Computed values

With r2SCAN, we obtain for Mg2GaAl (C2/m) a hull distance of 55 meV per atom, a cohesive energy E_c of 2.52 eV atom⁻¹, a N(E_F) of 0.34 per eV per atom, a γ_band of 3.24 mJ/(mol K²) and a ρ of 3.23 g/cm³.
With r2SCAN, we obtain for Y3Cu4Si2 (P-62m) a hull distance of 81 meV per atom, a cohesive energy E_c of 4.63 eV atom⁻¹, a N(E_F) of 0.48 per eV per atom, a γ_band of 10.17 mJ/(mol K²) and a ρ of 5.95 g/cm³.
Calculations on NiNbON (P4/nmm) with r2SCAN yield a hull distance of 659 meV per atom, a cohesive energy E_c of 5.51 eV atom⁻¹, a N(E_F) of 0.36 per eV per atom, a γ_band of 3.40 mJ/(mol K²) and a ρ of 8.03 g/cm³.
Calculations on Co2Ta9S6 (P-62m) with r2SCAN yield a hull distance of 0.0 meV per atom, a cohesive energy E_c of 6.64 eV atom⁻¹, a N(E_F) of 0.37 per eV per atom, a γ_band of 14.8 mJ/(mol K²), a ρ of 10.63 g/cm³ and a ΔE_f with SOC of -0.829 eV atom⁻¹.
With PBEsol, we obtain for MgSO4 (Cmcm) (at 5 GPa) a lowest ω_opt(Γ) (< 0 if imaginary) of 147.9 cm^-1, a mean coefficient of linear thermal expansion at T = 300 K of 9.463 ×10⁻⁶ K⁻¹, a Grüneisen constant γ at 300 K of 1.014, a molar heat capacity at constant pressure and 300 K of 94.98 J/(mol K) and a S_298.15 of 84.66 J/(mol K). In the lab, MgSO4 (Cmcm) at ambient pressure shows a linear thermal expansion coefficient of 12.5 10⁻⁶/K (300 K, neutron powder diffraction). In the lab, MgSO4 (orthorhombic) at ambient pressure shows a standard entropy of 91.6 J/(mol K) (298 K). In the lab, MgSO4 (phase not stated) at ambient pressure shows a heat capacity of 23.06 cal/(mol K) (298 K).
Calculations on TaTiVSnS8 (P2/m) with PBEsol+DMFT yield a Sommerfeld coefficient of 60.61 mJ/(mol K²).
With r2SCAN, we obtain for a-B17Si13W70 (remark: a learned potential made the glass) a N(E_F) of 0.49 per eV per atom and an unrenormalised electronic heat capacity coefficient of 1.4 ×10⁻⁴ k_B/K per atom.
With r²SCAN+U, we obtain for LiNi2P3O10 (P2_1/m) a heat capacity C_v at 50 K of 27 J/(mol K), a heat capacity C_v at 100 K of 94 J/(mol K), a heat capacity C_v at 200 K of 197 J/(mol K), a heat capacity C_v at 298 K of 258 J/(mol K), a heat capacity C_v at 600 K of 342 J/(mol K) and a heat capacity C_v at 1000 K of 376 J/(mol K).
Calculations on V2OS3 (Pm) with PET-OMat, harmonic, on a structure that the potential relaxed and DFT didn't yield an ω_upper/ω_lower of the lowest phonon gap (MLIP, 1 if none) of 1, a vibrational zero-point energy calculated with a machine learning force field of 52.4 meV per atom and a harmonic lattice entropy at 298 K from ML force field phonons of 133.2 J/(mol K).
With r2SCAN, we obtain for Ti4PdZn5 (P4/mmm) a hull distance of 63 meV per atom, a cohesive energy E_c of 3.31 eV atom⁻¹, a N(E_F) of 0.39 per eV per atom, a γ_band of 9.3 mJ/(mol K²) and a ρ of 6.88 g/cm³.
Calculations on Sc4RhCo2Hg (R-3m) (+2.4% (0001) biaxial strain, out-of-plane dimension fixed) with PBEsol+DMFT yield a Sommerfeld coefficient of 18.368 mJ/(mol K²).
Calculations on melt-quenched amorphous Si0.62C0.38 (mass density 2.280 g cm⁻³) with r²SCAN+rVV10 (remark: a learned potential made the glass) yield a vibrational entropy at 300 K of 1.64 k_B per atom and an energy of zero-point motion of 86.8 meV per atom.
With r2SCAN, we obtain for Mo4Rh3Pt2 (C2/m) a hull distance of 61 meV per atom, a cohesive energy E_c of 5.81 eV atom⁻¹, a N(E_F) of 0.70 per eV per atom, a γ_band of 14.94 mJ/(mol K²), a ρ of 13.56 g/cm³ and a ΔE_f with SOC of -0.230 eV atom⁻¹.
With r2SCAN, we obtain for YNi2RuGa4 (R-3m) a hull distance of 77 meV per atom, a cohesive energy E_c of 4.37 eV atom⁻¹, a N(E_F) of 0.42 per eV per atom, a γ_band of 7.92 mJ/(mol K²) and a ρ of 7.80 g/cm³.
Calculations on zincblende GaN with r2SCAN yield a mean coefficient of linear thermal expansion at T = 300 K of 3.602 ×10⁻⁶ K⁻¹, a Grüneisen constant γ at 300 K of 0.834, a molar heat capacity at constant pressure and 300 K of 35.10 J/(mol K) and a S_298.15 of 31.88 J/(mol K). Experimentally, GaN (P63mc) has a heat capacity of 35.2 J/(mol K) and a standard entropy of 36.4 J/(mol K) (at 298 K, by low-temperature heat-capacity calorimetry). Experimentally, GaN (hexagonal, P63mc) has a linear thermal expansion coefficient of 5.59 10⁻⁶/K.
With r2SCAN, we obtain for LiAg2VO4 (I-4) a heat capacity C_v at 50 K of 49.6 J/(mol K), a heat capacity C_v at 100 K of 83.2 J/(mol K), a heat capacity C_v at 200 K of 131.2 J/(mol K), a heat capacity C_v at 298 K of 156.8 J/(mol K), a heat capacity C_v at 600 K of 185.6 J/(mol K) and a heat capacity C_v at 1000 K of 193.6 J/(mol K).
With r2SCAN, we obtain for La2Pd5Au5 (Pmmm) a hull distance of 25 meV per atom, a cohesive energy E_c of 4.45 eV atom⁻¹, a N(E_F) of 0.30 per eV per atom, a γ_band of 8.4 mJ/(mol K²), a ρ of 12.65 g/cm³ and a ΔE_f with SOC of -0.670 eV atom⁻¹.
Calculations on Zr5Ge2Sb (I4/mcm) with r2SCAN yield a hull distance of 0.0 meV per atom, a cohesive energy E_c of 5.71 eV atom⁻¹, a N(E_F) of 0.81 per eV per atom, a γ_band of 15.36 mJ/(mol K²), a ρ of 7.28 g/cm³ and a ΔE_f with SOC of -0.862 eV atom⁻¹.
With r2SCAN, we obtain for β-FeP4 (C2/c) a vibrational entropy at 50 K of 1.5 J/(mol K), a vibrational entropy at 100 K of 12.0 J/(mol K), a vibrational entropy at 200 K of 49.0 J/(mol K), a vibrational entropy at 298 K of 84.5 J/(mol K), a vibrational entropy at 600 K of 161.5 J/(mol K) and a vibrational entropy at 1000 K of 222.5 J/(mol K).
With PET-OMAD-S (machine-learned potential), we obtain for scheelite SrWO4 (I41/a) a lowest ω_opt(Γ) (< 0 if imaginary) of 64.79 cm^-1, a mean coefficient of linear thermal expansion at T = 300 K of 11.64 ×10⁻⁶ K⁻¹, a Grüneisen constant γ at 300 K of 1.083, a molar heat capacity at constant pressure and 300 K of 117.00 J/(mol K) and a S_298.15 of 143.88 J/(mol K). Measurements on it find a linear thermal expansion coefficient of 13.21 10⁻⁶/K (along c, 303 K, quoted from Deshpande and Suryanarayana), a heat capacity of 125.5 J/(mol K) (298 K) and a standard entropy of 138 J/(mol K) (tetragonal).
Calculations on HfZrCo4 (F-43m) with PBEsol+DMFT yield a Sommerfeld coefficient of 27.612 mJ/(mol K²).
With PBEsol, we obtain for MgSnSe2 (R-3m) a S_298.15 of 163.72 J/(mol K).
Calculations on Ti2RhGa2 (P4/mbm) with r2SCAN yield a hull distance of 78 meV per atom, a cohesive energy E_c of 4.72 eV atom⁻¹, a N(E_F) of 0.69 per eV per atom, a γ_band of 8.15 mJ/(mol K²) and a ρ of 7.30 g/cm³.
Calculations on HfZr3Pt2 (P4mm) with r2SCAN yield a hull distance of 49 meV per atom, a cohesive energy E_c of 6.58 eV atom⁻¹, a N(E_F) of 0.47 per eV per atom, a γ_band of 6.66 mJ/(mol K²), a ρ of 11.8 g/cm³ and a ΔE_f with SOC of -0.774 eV atom⁻¹.